crystal, symmetry, method, average volume per atom [Å³ per atom], measured
monoclinic CaY₂S₃O, Cm, LDA, 21.5, -
rhombohedral CsCa(NO₂)₃, R3, r2SCAN, 15.4, -
rhombohedral Mg₂NH, R3̄m, PBEsol, 11.0, -
monoclinic Sn₃S₄, C2/m, r²SCAN+rVV10, 24.2, -
trigonal Rb₂TiCl₆, P3̄m1, PBEsol, 26.6, Rb2TiCl6 (Fm-3m): volume = 27.13 Å³/atom (diffraction)
TiAl3-type VPt₃, -, PBEsol, 14.4, volume = 14.36 Å³/atom (diffraction)
triclinic YMnBO₅, P1̄, r²SCAN+U, 9.7, -
tetragonal IrCuZnAl, I4̄m2, optPBE-vdW, 13.8, -